DFT results

trigonal Cs1 F6 Fe1 Ga1 (P312), (11-20)-oriented surface, 10.8 Å slab
functional: HISS
theoretical energy band gap: 4.98 eV

tetragonal GeS (germanium(II) sulfide) (I4/m)
functional: HSE
theoretical energy band gap: 1.87 eV
observed: GeS (Pnma): band gap 1.6 eV

InAlP2 (I-42d)
functional: HSE06+D3
theoretical energy band gap: 2.29 eV
observed: Al0.5In0.5P (alloy, F-43m): smallest direct gap 2.69 eV (film, 5 K)

monoclinic Ce1 In2 Pt2 (P21/m)
functional: r²SCAN
theoretical energy band gap: 0.00 eV

orthorhombic Bi1 H1 Mg2 (Pnma)
functional: HSE
theoretical energy band gap: 1.00 eV

Na2In2GeSe6 (Cc), on the r2SCAN+rVV10 structure
functional: G₀W₀@PBE
theoretical energy band gap: 2.74 eV
observed: band gap 2.47 eV (monoclinic)

Hf2PdN (Cmcm)
functional: LDA
theoretical energy band gap: 0.00 eV

rhombohedral Mo3 Ta2 (R-3m), (0001)-oriented surface, 18.5 Å slab
functional: r²SCAN
theoretical energy band gap: 0.00 eV

köttigite (Zn3(AsO4)2·8H2O)
functional: HSE
theoretical energy band gap: 5.42 eV

orthorhombic Bi2 Ga4 O9 (Pbam)
functional: r2SCANh
theoretical energy band gap: 4.19 eV
observed: band gap 2.75 eV (powder)

half-Heusler YNiSb
functional: PBE0
theoretical energy band gap: 1.04 eV

monoclinic Mg4 O5 Sr1 (C2/m)
functional: LDA
theoretical energy band gap: 3.34 eV

Cu2Al3 (P-3m1)
functional: r2SCAN+SOC
theoretical energy band gap: 0.00 eV

K2TlAsBr6 (R3), on the lattice of K2TlAsCl6
functional: HSE
theoretical energy band gap: 1.65 eV

tetragonal Al1 In1 S4 Zn1 (I-4)
functional: HSE
theoretical energy band gap: 3.29 eV

NpAu2Si2 (I4/mmm), (100) surface, 8.3 Å film
functional: GGA-PBEsol
theoretical energy band gap: 0.00 eV

tetragonal In1 N1 Ti1 Y2 (P4/mmm), fixed Y2HfInN cell
functional: HSE12s
theoretical energy band gap: 0.00 eV

orthorhombic H1 N1 S7 (Pnma)
functional: r2SCAN+rVV10
theoretical energy band gap: 2.81 eV

orthorhombic Al1 N1 Nb3 (Cmcm), fixed Nb3GaN cell
functional: GGA-PBEsol
theoretical energy band gap: 0.00 eV

rhombohedral CoCO3 (cobaltous carbonate) (R-3c)
functional: GW (G₀W₀@r2SCAN)
theoretical energy band gap: 4.10 eV

orthorhombic Mg1 Se2 Zn1 (Pmc21)
functional: GW (G₀W₀@r2SCAN)
theoretical energy band gap: 3.40 eV

orthorhombic As1 Ce1 O2 Ti1 (Cmcm)
functional: HSE
theoretical energy band gap: 0.00 eV

monoclinic Bi1 Pa1 Te4 (P2/m)
functional: HSE
theoretical energy band gap: 1.41 eV

monoclinic Ca5 N6 Sn2 (C2/m)
functional: HSE
theoretical energy band gap: 2.37 eV

tetragonal Cs2 Mg1 Pb1 Se4 (I-42m), fixed Cs2MgPbTe4 cell
functional: r2SCAN+rVV10
theoretical energy band gap: 1.33 eV

triclinic C14H13BrClN3O3 (P-1)
functional: HSE
theoretical energy band gap: 3.04 eV

orthorhombic Mo1 N3 Rb3 (Cmcm)
functional: HSE
theoretical energy band gap: 2.17 eV

LiNO3 (R-3c)
functional: HSE
theoretical energy band gap: 5.19 eV

tetragonal Bi2 O1 Te2 (P4/nmm), pressurized to 2 GPa
functional: TASK
theoretical energy band gap: 0.97 eV

beta-trilithium antimonide, +3% (001) biaxial strain, out-of-plane dimension fixed
functional: GW (G₀W₀@PBE)
theoretical energy band gap: 1.26 eV
observed: unstrained Li3Sb (β, Fm-3m): band gap 1.25 eV

tetragonal Rh1 Sb1 Ta6 (P-4m2), superlattice with 2/2 periodicity
functional: HSE
theoretical energy band gap: 0.00 eV

cubic Si2C3H6 (Fd-3m)
functional: HSE
theoretical energy band gap: 3.70 eV